r2SCAN with HSE06 band edges run on gallium arsenide, Mn interstitial (remark: further charges may be stable) finished: (2+/+) defect level above the top of the valence band = 1.04 eV, (2+/+) defect level below the bottom of the conduction band = 0.31 eV
optB88-vdW run on La4Cu6MnS10 (P-1, No. 2) finished: spin magnetic moment μ_S on the manganese atom = 4.16 Bohr magnetons
rVV10 run on Nb2SO3 (Pm) finished: volume = 15.2 Å³ per atom
r2SCAN run on NdAu2In4 (Pnma, No. 62) finished: volume = 23.1 Å³ per atom [experiment: volume = 22.45 Å³/atom (293 K, diffraction)]
r2SCAN run on Ag3P2O7 (Imma, No. 74) finished: electron DOS mass m_de = 2.3 m_0, effective DOS N_c (T = 300 K) = 9e+19 cm^-3, separation between the lowest conduction band and the next one of the same spin = 1.89 eV, m_h = 1.2 m_0, density of states effective mass of holes = 1.3 m_0, effective valence band density of states (300 K) = 3.7e+19 cm^-3
r2SCAN run on YTaPt6 (P4/mmm) finished: rigidity modulus = 102 GPa, modulus of elasticity = 266 GPa, Poisson's ratio (μ) = 0.30, mass density = 18.2 g/cm3, inverse volume compressibility = 225 GPa, universal anisotropy factor A_U = 0.12
r2SCAN+U run on PbNiF6 (R-3, No. 148), at T = 300 K finished: lattice thermal conductivity κ_L in the a direction = 4.6 W/(m K), b-direction phonon thermal conductivity k_ph = 4.6 W/(m K), phonon thermal conductivity parallel to c = 6.7 W/(m K)
HSE06 run on Zn2Ge2AsP3 (C2, No. 5) finished: magnetic moment per atom = 0.00 μB/atom
r2SCAN run on Ti5CrGa2 (P-4m2, No. 115) finished: rigidity modulus = 65.7 GPa, modulus of elasticity = 165 GPa, Poisson's ratio (μ) = 0.26, mass density = 5.64 g/cm3, inverse volume compressibility = 115 GPa, universal anisotropy factor A_U = 0.09
r2SCAN+rVV10 run on PaRu3C (Pm-3m, No. 221) finished: enthalpy of formation = -0.33 eV/atom
PBEsol run on Ge5SSe3Te (R3m, No. 160) (remark: without LO-TO splitting) finished: top zone-centre optical mode = 234 1/cm
r2SCAN+rVV10 with HSE06 band edges run on R-3m MgCN2(01-12) on Pmn21 Cu2MgSiSe4(110) finished: valence band offset ΔE_v (positive if lower in Cu2MgSiSe4) = -1.55 eV, conduction band offset ΔE_c (positive if lower in Cu2MgSiSe4) = 1.36 eV
r2SCAN+rVV10 run on P6_3/mmc magnesium boron nitride (10-10)/Fm-3m zirconia(110) junction finished: separation work = 1.99 J m⁻², shortest interfacial contact distance = 1.99 Å, interface dipole (ID) = -0.34 eV
r2SCAN run on Th2Zn17 (R-3m, No. 166) finished: mass density = 8.63 g/cm3, E_compound − E_competing phases = -21 meV atom⁻¹, cohesion energy = 2.20 eV/atom, total density of states (TDOS) at E_F = 0.21 per eV per atom
r2SCAN+rVV10 run on GaTe (P-6m2) finished: exfoliation energy = 14.8 meV Å⁻², energy of exfoliation = 53 meV atom⁻¹, ionisation energy of the monolayer = 5.53 eV
HSE06 run on SmCuPb (P6_3mc, No. 186), electron transport finished: highest power factor normalised by the relaxation time at 300 K = 2.3 ×10¹⁰ W/(m K² s), highest power factor normalised by the relaxation time at 600 K = 8.2 ×10¹⁰ W/(m K² s), highest power factor normalised by the relaxation time at 900 K = 15 ×10¹⁰ W/(m K² s)
r2SCAN with spin–orbit coupling run on TbIr3B2 (P6/mmm, No. 191), electron transport (remark: The undoped crystal's own electrons and holes change the coefficient by 10 μV/K or more up to 10²¹ per cm³ at 300 K, up to 10²¹ at 600 K and up to 10²¹ at 900 K, and the second set's often at heavier doping and lower temperature too. Those values hang on the overlap, and on giving electrons and holes the same relaxation time. r2SCAN can close a real gap. In the DFT code and without spin-orbit coupling, HSE06 gives these bands no gap) finished: highest power factor normalised by the relaxation time at 300 K = 6.8 ×10¹⁰ W/(m K² s), highest power factor normalised by the relaxation time at 600 K = 17 ×10¹⁰ W/(m K² s), highest power factor normalised by the relaxation time at 900 K = 29 ×10¹⁰ W/(m K² s)
r2SCAN+D3(BJ)-ATM run on K2Ba2BiSb (P-4m2, No. 115) finished: lowest zone-center optical phonon frequency (negative if imaginary) = 29.62 1/cm, average high-frequency dielectric constant = 5.787, long-wavelength refractive index n_∞ averaged over polarisation directions = 2.406
r2SCAN run on Ba2Pt4Ga3Sn (P-4m2, No. 115) finished: unscreened Drude plasma frequency ħω_p = 4.22 eV, unscreened plasma energy (minimum over polarisation directions) = 2.27 eV, first (lowest) plasmon energy = 11.87 eV, quasi-static Q_LSPR (−ε_1/ε_2) at 633 nm = 0.69, solar-weighted absorptance of an optically thick sample = 36 %, T_lum (film thickness 10 nm) = 34 %
r2SCAN run on Sc3Fe4Ge2Si2 (Immm, No. 71) finished: minimum Fe–Si interatomic distance = 2.39 Å, minimum Fe–Ge interatomic distance = 2.45 Å, minimum Sc–Si interatomic distance = 2.77 Å, minimum Sc–Ge interatomic distance = 2.82 Å
r2SCAN+rVV10 run on La5CuBi3 (P63/mcm) finished: average volume of lanthanum atoms by Bader partitioning = 26.1 Å³, average volume of copper atoms by Bader partitioning = 24.4 Å³, average volume of bismuth atoms by Bader partitioning = 41.7 Å³
r2SCAN+rVV10 run on C6H16AuBF4N4 (C2/c, No. 15) finished: average volume of nitrogen atoms by Bader partitioning = 12.8 Å³, average volume of hydrogen atoms by Bader partitioning = 5.4 Å³, average volume of gold atoms by Bader partitioning = 26.8 Å³, average volume of boron atoms by Bader partitioning = 1.0 Å³, average volume of carbon atoms by Bader partitioning = 8.3 Å³, average volume of fluorine atoms by Bader partitioning = 15.7 Å³
r2SCAN run on cubic titanium carbide, -0.75% [001] uniaxial strain finished: electrical resistivity at 300 K = 11.6 μΩ-cm [experiment: unstrained TiC (Fm-3m): resistivity = 68 μΩ cm (295 K, handbook value)]
r2SCAN+rVV10 run on La8GeSe7 (Fm-3m, No. 225) finished: average Bader charge of La = 1.56 e, average Bader charge of Ge = -1.95 e, average Bader charge of Se = -1.50 e
r2SCAN run on Li2BaPaF8 (I-4, No. 82) finished: enthalpy of formation = -3.84 eV/atom
r2SCAN+rVV10 run on Rb4AuBrCl2 (I4/mmm, No. 139) finished: enthalpy of formation = -1.66 eV/atom
EAM (force field) run on MgPdAu6 (I4/mmm) (remark: without LO-TO splitting) finished: top zone-centre optical mode = 307 1/cm
HSE06 run on Cu6Hg3Sb4S12 (R3, No. 146) finished: volume = 22.1 Å³ per atom
r2SCAN run on Ba12Sr6Ca (R-3, No. 148) finished: minimum Sr–Ca interatomic distance = 4.10 Å, shortest Ba–Ba distance = 4.30 Å
r2SCAN run on CuAg2Ga8 (Immm, No. 71) finished: compression modulus = 66 GPa
r2SCAN+U run on InVF6 (P-31c, No. 163) finished: E above hull = 7 meV atom⁻¹, mass density = 4.42 g/cm3
r2SCAN run on Y6Mg2C (C2/m, No. 12) finished: R at λ = 450 nm = 36 %, R at λ = 550 nm = 47 %, R at λ = 633 nm = 48 %, R at λ = 650 nm = 48 %